DFT results

MACE-MPA-0 (machine-learned potential) gives MgTiNiCu (F-43m, cubic) a polycrystalline P-wave velocity of 5.247 km s⁻¹, a vt (polycrystal) of 2.551 km s⁻¹ and an elastic Debye temperature θD of 351.7 K.
HSE06 gives Pt2Mg3 (P-3m1) (remark: without LO-TO splitting) a maximum zone-center phonon frequency (no LO-TO splitting) of 303 cm⁻¹.
r2SCAN gives the (11-21) facet of YCuIn (P-62m, hexagonal) (outermost layer CuIn, subsurface Y) a vacuum work function of 4.07 eV.
r²SCAN+U gives GaCrTeO6 (P42nm, tetragonal) a 11 component of the elastic stiffness tensor in Voigt notation of 287 GPa, a 12 component of the elastic stiffness tensor in Voigt notation of 185 GPa, a 13 component of the elastic stiffness tensor in Voigt notation of 143 GPa, a 33 component of the elastic stiffness tensor in Voigt notation of 473 GPa, a 44 component of the elastic stiffness tensor in Voigt notation of 122 GPa and a 66 component of the elastic stiffness tensor in Voigt notation of 211 GPa.
In the lab, ErCrO3 (Pnma) shows a volume of 10.83 Å³/atom (diffraction). r²SCAN+U predicts that ErCrO3 (Pnma) has a cell volume per atom of 10.7 A^3/atom.
r²SCAN+rVV10 with HSE06 band edges gives the N_O defect in tritin tetraoxide (P21/c, monoclinic) (reduced coordinates (0.1, 0.2, 0.72), position 4e) (remark: further charges may be stable) a trap level Et − Ev (0/-) of 0.90 eV and a trap depth Ec − Et (0/-) of 1.59 eV.
r2SCAN predicts that the (001) surface of Ca4InGe4 (C2/c) (ending in Ca over Ca and Ge) has a vacuum work function of 2.26 eV.
r2SCAN predicts that BiRu2O7 (I212121, orthorhombic) has a cell volume per atom of 13.2 A^3/atom.
r2SCAN gives Ca2Mg2Cu (Ibam, orthorhombic) an average Bader volume of Ca of 18.9 Å³, an average Bader volume of Mg of 30.2 Å³ and an average Bader volume of Cu of 35.2 Å³.
r²SCAN with HSE06 band edges predicts that interstitial Mo in Y6MoO12 (R-3) (remark: further charges may be stable) has a zero-phonon line (ZPL) for electron capture at q = +6 of 1.87 eV and a mean phonon energy ħω for electron capture at q = +6 of 60 meV.
MACE-MPA-0 (machine-learned potential) predicts that Nb5Cu (P4/mmm, tetragonal) has a frequency of the lowest Γ-point optical mode (negative values denote imaginary frequencies) of 79.53 cm⁻¹.
r2SCAN predicts that Na3In3HfS8 (R-3m, rhombohedral) has a NN Hf–S separation of 2.57 Å, a NN In–S separation of 2.61 Å and a NN Na–S separation of 2.87 Å.
HSE06 predicts that C18H8O2S2 (P21/c) has a calculated electronic band gap of 1.83 eV.
r2SCAN predicts that Pd3Te (I-4, tetragonal) has a palladium 4d density of states at the Fermi energy per eV per palladium atom of 0.26, a tellurium 5s density of states at the Fermi energy per eV per tellurium atom of 0.043 and a tellurium 5p density of states at the Fermi energy per eV per tellurium atom of 0.42.
Boltzmann equation in r²SCAN predicts that NaGeTe2 (P-1) has a fraction of the phonon thermal conductivity carried by interband tunneling at 300 K (r2SCAN BTE) of 13.42 %, a ratio of largest to smallest principal lattice thermal conductivity at 300 K from the phonon Boltzmann equation at the r²SCAN level of 3.08, a lowest principal lattice thermal conductivity at 300 K from the phonon Boltzmann equation with r2SCAN force constants of 0.44 W/m-K, an average phonon linewidth-to-frequency ratio at 300 K from the Boltzmann transport equation with r2SCAN of 3.55 % and an orientationally averaged κ_lat at 300 K from r2SCAN of 0.763 W/m-K.
When BN (R3m) is measured, the optical gap is 5.95 eV (3-layer polytype, 8 K, micro-photoluminescence). an optimally tuned hybrid gives r-boron nitride a calculated electronic band gap of 6.60 eV.
r²SCAN+rVV10 predicts that BaSi2As2 (P42mc, tetragonal) (at T = 600 K) has a phononic part of the thermal conductivity of 1.3 W/m-K, an isotopically pure lattice thermal conductivity of 1.4 W/m-K, a lattice thermal conductivity of a polycrystal with 100 nm grains of 0.92 W/m-K, a lattice contribution to the thermal diffusivity of 0.83 mm²/s, a CV of 1.62 MJ/(m³ K) and a heat-capacity-weighted relative anharmonic linewidth (% of phonon frequency) of 2.6.
r2SCAN gives LSAO (I4mm, tetragonal) (at T = 300 K) a frequency at 50% cumulative lattice thermal conductivity for 100 nm grains of 109 cm⁻¹ and a frequency at 90% cumulative lattice thermal conductivity for 100 nm grains of 454 cm⁻¹.
r2SCAN predicts that SrLaON (R3m, rhombohedral) (at T = 300 K) has a cubic force at classical thermal amplitudes (% of harmonic) of 15, a % of heat-carrying phonon scattering from 4ph processes of 10 and a percentage of lattice thermal conductivity from wave-like tunnelling of 4.
HSE06 gives LiIn2SbTe2 (I-4m2, tetragonal) (biaxially strained by +1.5% in the (110) plane) a calculated lowest direct bandgap of 1.040 eV, an elastic strain energy of 1.824 meV atom⁻¹ and an avg. in-plane stress (+ = tension) of 0.569 GPa.
r²SCAN+rVV10 with HSE06 band edges predicts that Zr(0001) on Ge(100) (remark: this method failed a lab check: a barrier's change between two metals on one substrate) has a Schottky barrier to the conduction band of 0.558 eV and a Schottky barrier to the valence band of 0.113 eV.
r²SCAN + spin-orbit coupling predicts that Mg2InSbN4 (Pmn21, orthorhombic) has an intrinsic electrical conductivity divided by the relaxation time at 900 K of 0.00070 ×10¹⁸ per Ω m s.
r2SCAN predicts that Bi2O2S (Pnnm) has an αe of 0.944, a conduction-band polaron binding energy of 39 meV and a conduction-band polaron mass of 0.26 m_e.
r2SCAN predicts that ScPt2Cd (P4/mmm, tetragonal) (at p = 5 GPa) has a volume change of -2.962 %.